1. Mg2LaYSc2Pt4 (C222, no. 21): hybrid DFT (HSE06) mean atomic volume 21.4 A^3/atom
2. BaLa2ZnO5 (I4/mcm, no. 140): r2SCAN0 mean atomic volume 15.2 A^3/atom [observed: volume = 15.37 Å³/atom (diffraction)]
3. selenium(II) iodide (SeI2) (Fd-3m, no. 227): r2SCAN+rVV10 mean atomic volume 85.3 A^3/atom
4. MnAl10 (Fd-3m, no. 227): DFT (r2SCAN) mean atomic volume 16.5 A^3/atom
5. HfV2 (I4122): DFT (r2SCAN) mean atomic volume 16.8 A^3/atom [observed: HfV2 (Fd-3m): volume = 16.97 Å³/atom (diffraction)]
6. La4ZnGaN (Cmcm, no. 63): DFT (r2SCAN) mean atomic volume 27.8 A^3/atom
7. KCuTe (P6_3/mmc, no. 194): DFT (r2SCAN) mean atomic volume 28.6 A^3/atom [observed: volume = 28.57 Å³/atom (diffraction)]
8. tetragonal pentatantalum trisilicide: DFT (r2SCAN) mean atomic volume 15.8 A^3/atom [observed: volume = 15.44 Å³/atom (diffraction)]
9. beta-cristobalite-type germanium(IV) oxide (I-42d, no. 122), under uniaxial strain of -1.2% in the [001] direction: DFT-PBEsol mean atomic volume 16.0 A^3/atom [observed: unstrained GeO2 (P42/mnm): volume = 9.23 Å³/atom (diffraction)]
10. Mo6AlPt (P-4m2, no. 115), 2/2 SL: DFT-PBEsol mean atomic volume 15.1 A^3/atom
11. Zr21S8 (I4/m): DFT (r2SCAN) mean atomic volume 19.8 A^3/atom
12. SnCl3 (C2/m, no. 12): PET-OMAD-S+D3(BJ) (machine-learned potential) mean atomic volume 31.7 A^3/atom
13. LaHfPd6 (P4/mmm, no. 123): DFT (r2SCAN) mean atomic volume 17.1 A^3/atom
14. Rb2NaZnAs2 (Ibam, no. 72): r2SCAN+rVV10 mean atomic volume 28.6 A^3/atom
15. Sr5VSb4 (R3, no. 146): DFT (r2SCAN) mean atomic volume 33.5 A^3/atom
16. Cr2PaNpO8 (C2, no. 5): r2SCAN+U mean atomic volume 11.7 A^3/atom